Computed values

HSE predicts that Mg₂ZnAs₂ in I4̄2d has a calculated min. direct gap of 1.68 eV.
HSE gives VMoS₂Br₂ in Imm2 a calculated min. direct gap of 1.32 eV.
HSE gives YAs₂O₄Cl in P2/c a calculated min. direct gap of 4.42 eV.
r²SCAN gives Cs₂CaSnO₄ in P2₁/m a calculated min. direct gap of 3.44 eV.
r²SCAN gives Y4Ag4O9 in Cm a calculated min. direct gap of 0.53 eV.
HSE gives RbTeO₂F in Cm a calculated min. direct gap of 3.80 eV.
r²SCAN+U gives AgMnF₆ in P2/c a calculated min. direct gap of 0.76 eV.
r²SCAN predicts that DyScOS₂ in P4/nmm (remark: 4f levels left out) has a calculated min. direct gap of 0.26 eV.
r²SCANh gives Li₃MgZn₂As₃ in Imm2 a calculated min. direct gap of 1.98 eV, a mass per unit volume of 4.12 g/cc and a decomposition energy (negative if stable) of 13 meV per atom.
HSE gives Ba₃Mg₆Bi₅Sb in P31m a calculated min. direct gap of 1.25 eV, a mass per unit volume of 5.64 g/cc and a decomposition energy (negative if stable) of 1 meV per atom.
r²SCAN+U gives Mn₃O₂F₂ in Imma a calculated min. direct gap of 1.22 eV.
Experimentally, Hg3Te2Cl2 (I213) has a smallest direct gap of 2.82 eV (295 K, absorption edge). HSE gives Hg₃Te₂Cl₂ in I2₁3 a calculated min. direct gap of 2.94 eV.
HSE gives Na2ZrCl6 in P321 a calculated min. direct gap of 4.97 eV.
HSE gives Rb₃TlAsTe₄ in P3 a calculated min. direct gap of 1.60 eV.
HSE predicts that Mg₆SbAsN₂ in Fm3̄m has a calculated min. direct gap of 1.92 eV and a calculated band gap including spin-orbit coupling of 1.73 eV.
HSE gives TlHoF₄ in Cmcm (remark: 4f levels left out) a calculated min. direct gap of 5.75 eV.